Computed values

At the r2SCAN meta-GGA level, MgSnF6 in R-3 shows a density of states effective mass for electrons of 0.67 m₀, a 300 K effective density of conduction-band states N_C of 1.4e+19 cm⁻³, an effective mass of holes of 11 m₀, a m_dh* of 21 m₀, a N_V (300 K) of 2.4e+21 cm⁻³ and an energy spacing of the two uppermost valence bands of 0.00 eV.

According to r2SCAN meta-GGA, Ga4Co5W in #123 has a closest Co–Ga contact distance of 2.47 Å and a closest W–Co contact distance of 2.62 Å.

According to DFT (PBEsol), V2TiSrO8 in #164 has a shear modulus (VRH average) of 31.67 GPa, a Young's modulus E in the Hill approximation of 84.01 GPa, a C11 of 152.8 GPa, a C12 of 80.19 GPa and a C13 of 42.68 GPa.

At the DFT (PBEsol) level, ZnCdMg2Te4 in #115 (at 1.5 GPa) (remark: doubtful: two programs disagree under PBEsol) shows an extraordinary minus ordinary refractive index of -0.045.

At the r2SCAN meta-GGA level, In2PtRu in #123 shows a magnetic moment per atom of 0.05 μ_B/atom.

According to r²SCAN+D3(BJ), niobium diselenide in #12 has a V/N of 21.9 Å³/atom. When NbSe2 (P-6m2) is measured, the volume is 21.56 Å³/atom (diffraction).

According to r2SCAN meta-GGA, PdMgP in #189 has an unscreened free-carrier plasma energy ħω_p of 3.78 eV, a minimum unscreened plasma energy over polarizations of 3.26 eV, a lowest-energy plasmon of 1.84 eV, a transparency window width above the plasmon energy of 0.00 eV, a solar absorptance of an opaque sample of 49 % and a visible light transmittance of a 10 nm film of 51 %.

According to r²SCAN+rVV10 with HSE06 band edges, P-3m1 Ba5Ta4O15(0001) on Pnma LaYO3(110) has an E_v(Ba5Ta4O15) - E_v(LaYO3) of -1.03 eV and an E_c(Ba5Ta4O15) - E_c(LaYO3) of -3.04 eV.